Simulation summary

When tetragonal LaNiC (space group No. 131) is calculated with r2SCAN, the mean Bader charge (La) is 1.61 e, the mean Bader charge (Ni) is -0.14 e and the mean Bader charge (C) is -1.47 e.

When samarium replacing silver in CsAgO (space group I4/mmm, tetragonal) is calculated with HSE06 (remark: further charges may be stable; 4f levels left out), the transition level above valence band (+2/+1) is 1.38 eV, the transition level below conduction band (+2/+1) is 1.37 eV, the transition level above valence band (+1/0) is 2.30 eV and the transition level below conduction band (+1/0) is 0.45 eV.

We ran r2SCAN + SOC on negative charge carriers (e⁻) in monoclinic Ga4SnS7 (space group No. 7) and found that its Seebeck coefficient at 900 K (doping 1e+18 per cm³) is -617 μV/K, its Seebeck coefficient at 900 K (doping 1e+19 per cm³) is -420 μV/K, its Seebeck coefficient at 900 K (doping 1e+20 per cm³) is -236 μV/K and its Seebeck coefficient at 900 K (doping 1e+21 per cm³) is -97 μV/K.

We ran r2SCAN with HSE06 band edges on a native oxygen interstitial (O(i)) in low quartz (silica) (at the chemical potential limit most favorable to the defect) and found that its formation energy with Fermi level at valence band top (charge +1) is 2.25 eV, its formation energy with Fermi level at valence band top (charge 0) is 3.34 eV, its formation energy with Fermi level at valence band top (charge -1) is 7.29 eV and its formation energy with Fermi level at valence band top (charge -2) is 12.24 eV.

We ran r2SCAN on Be3Al2Si6O18 beryl and found that its shear modulus is 79 GPa and its Young's modulus is 208 GPa. When it is measured, the shear modulus is 79.15 GPa (beryl, single crystal, 298 K, sample of density 2.698 g/cm3, Hill average from single-crystal elastic constants, ultrasonic pulse).

When monoclinic copper(II) iodate (space group No. 4) is calculated with r2SCAN, the nearest neighbours (I–O) is 1.81 Å and the nearest neighbours (Cu–O) is 1.95 Å.

We ran r2SCAN on triclinic SrMoN3 (space group No. 1) and found that its nearest neighbours (N–N) is 1.41 Å, its nearest neighbours (Mo–N) is 1.76 Å and its nearest neighbours (Sr–N) is 2.58 Å.

We ran r2SCAN on Ag3Sn2Ge3P6 (space group I-43m) and found that its vibrational free energy (50 K) is 36 meV/atom, its vibrational free energy (100 K) is 32 meV/atom, its vibrational free energy (200 K) is 13 meV/atom, its vibrational free energy (298 K) is -15 meV/atom, its vibrational free energy (600 K) is -145 meV/atom and its vibrational free energy (1000 K) is -376 meV/atom.

When KLiAl2Si2 (space group P4mm) is calculated with r2SCAN, the density of states within about 0.2 eV of the Fermi level is 0.117 states/eV per atom.

When monoclinic PbCd2SeTe2 (space group No. 8) (uniaxial strain ∥ [010]: +1.5%, transverse dimensions constant) is calculated with r2SCAN, the static dielectric constant is 12.

We ran r2SCAN on 121Sb Mössbauer spectroscopy of orthorhombic Sc4SbS2 (space group No. 63) and found that its isomer shift against InSb (Sb) is 1.70 mm/s, its quadrupole coupling (Sb) is 5.04 mm/s, its field gradient Vzz (Sb) is -11.5 ×10²¹ V/m² and its field gradient's asymmetry (Sb) is 0.76.

When substitutional lanthanum on the strontium site (La(Sr)) in orthorhombic SrCaMgSbAs (space group No. 36) is calculated with HSE06, the transition level above valence band (+1/0) is 1.54 eV and the transition level below conduction band (+1/0) is 0.02 eV.

We ran r2SCAN on 99Ru Mössbauer spectroscopy of hexagonal Gd5Ru19P12 (space group No. 189) and found that its mean isomer shift against Ru metal is -0.39 mm/s.

We ran r2SCAN on cubic Ni3TiTe4 (space group No. 215) and found that its elastic constant (C11) is 61.0 GPa, its elastic constant (C12) is 31.9 GPa and its elastic constant (C44) is 18.7 GPa.

We ran BEEF-vdW on VTe2 (space group P63mc) and found that its formation energy is -0.3 eV per atom.

When tetragonal Ba3In2O6 (space group No. 139) (uniaxially strained by -1% along [110]) is calculated with r2SCAN, the lattice constant a is 4.186 Å, the lattice constant c is 21.72 Å, the density is 6.437 g/cm³, the mean distance to the nearest neighbour is 2.252 Å, the shortest distance from Ba to its first shell of neighbours is 2.571 Å and the longest distance from Ba to its first shell of neighbours is 2.776 Å. Measurements on unstrained Ba3In2O6 (I4/mmm) find a = 4.192, c = 21.689 Å (diffraction).

When PdAuF5 (space group P-1) is calculated with r2SCAN, the magnetic moment is 0.0 μB per atom.

We ran r2SCAN + SOC on rhombohedral CsPb2O4 (space group No. 160) and found that its valence spin splitting is 7 meV and its conduction spin splitting is 0.00 meV.

When tetragonal SrRuPdAs2 (space group No. 119) is calculated with r2SCAN, the plasma frequency is 3.75 eV, the rms Fermi velocity is 3.96 ×10⁵ m/s, the resistivity times mean free path is 15.6 ×10⁻¹⁶ Ω m², the lowest plasma frequency is 3.32 eV, the highest plasma frequency is 3.95 eV and the resistivity times mean free path along best axis is 13.8 ×10⁻¹⁶ Ω m².

We ran PBEsol on trigonal TiVCrN3 (space group No. 156) and found that its lattice constant a is 2.941 Å, its lattice constant c is 7.026 Å, its density is 6.082 g/cm³ and its mean distance to the nearest neighbour is 2.047 Å.

When trigonal gallium(II) sulfide (space group No. 164) is calculated with r2SCAN, the formation energy is -0.8 eV per atom. As measured, GaS (hexagonal, P63/mmc) has a formation enthalpy of -209.2 kJ/mol, or -1.084 eV/atom (298 K).

We ran r2SCAN+rVV10 shifted to the HSE06 gap on tetragonal CsKSnI4 (space group No. 107) and found that its refractive index at long wavelengths is 2.37, its electronic permittivity is 5.62, its refractive index at 589 nm is 2.44, its birefringence at long wavelengths is 0.451, its birefringence at 589 nm is 0.362 and its onset of direct absorption at 1 per μm is 1.22 eV.

When the cubic NaH(100)/cubic InSb(100) interface, coincidence cell 2 is calculated with r2SCAN+rVV10, the work of separation is 0.429 J/m², the shortest distance across is 2.02 Å and the interface dipole is -1.63 eV.

When an isolated sheet of monoclinic Hf2Se3Te (space group No. 6) (2L) is calculated with r2SCAN+D3(BJ), the cleavage energy is 0.3 J/m².